When Be<sub>2</sub>TcN<sub>3</sub> (space group P6<sub>3</sub>/mmc, No. 194) is calculated with r2SCAN, the crystal density is 5.36 g/cc, the E<sub>hull</sub> (compound itself excluded from the hull) is -99 meV/atom and the energy of cohesion is 5.54 eV per atom.

When hexagonal rhenium diboride is calculated with r2SCAN, the shear modulus G is 291.2 GPa and the E-modulus is 686 GPa. Experimentally, ReB2 (P63/mmc) has a shear modulus of 276 GPa (polycrystal, 300 K, resonant ultrasound spectroscopy) and a Young's modulus of 661 GPa (hexagonal ReB2 type, 295 K, resonant ultrasound spectroscopy).

When Zr<sub>2</sub>TiPb (space group Fm-3m, No. 225) is calculated with PBE, the magnetization M is 0.47 μB/atom.

We ran PBE on Au (gold) and found that its cell volume per atom is 17.9 Å^3/atom. In experiments on it, the volume is 16.88 Å³/atom (293 K, diffraction).

When SrZr3N4 (space group R-3m) is calculated with PBEsol, at 300 K with vibrations, the finite-temperature volume V at room temperature (DFT-PBEsol, vibrations included) is 13.04 Å^3/atom.

We ran r2SCAN on rock-salt ThC (space group Fm-3m) and found that its cell volume per atom is 19.3 Å^3/atom.

We ran r2SCAN+U on CoCrVO7 (space group P-1) and found that its crystal density is 3.63 g/cc and its E<sub>hull</sub> (compound itself excluded from the hull) is 41 meV/atom.

We ran r2SCAN on LiSH (lithium hydrogen sulfide) (space group Ama2, No. 40) and found that its total (electronic + ionic) dielectric constant is 4.9.

We ran r2SCAN on BaGe<sub>3</sub> (space group P6<sub>3</sub>/mmc, No. 194) and found that its crystal density is 5.66 g/cc, its E<sub>hull</sub> (compound itself excluded from the hull) is 83 meV/atom, its energy of cohesion is 3.81 eV per atom and its Fermi-level density of states is 0.34 per eV per atom.

We ran PET-MAD-S 1.6+D3(BJ) (machine-learned potential) on a nanosheet of Bi<sub>2</sub>Sb<sub>2</sub>SeTe<sub>5</sub> (space group C2/m, No. 12) (number of layers: 2) and found that its cleaving energy is 0.35 J m⁻².

When ordered InSb<sub>0.25</sub>As<sub>0.75</sub> (space group P-43m, No. 215) is calculated with PET-OMAD-S (machine-learned potential), the polycrystalline P-wave velocity is 3.879 km/s, the v<sub>t</sub> (polycrystal) is 2.097 km/s and the elastic-constant Debye temperature T<sub>D</sub> is 224.8 K.

We ran PBE on BiSF (space group P213) and found that its computed min. direct gap is 2.16 eV.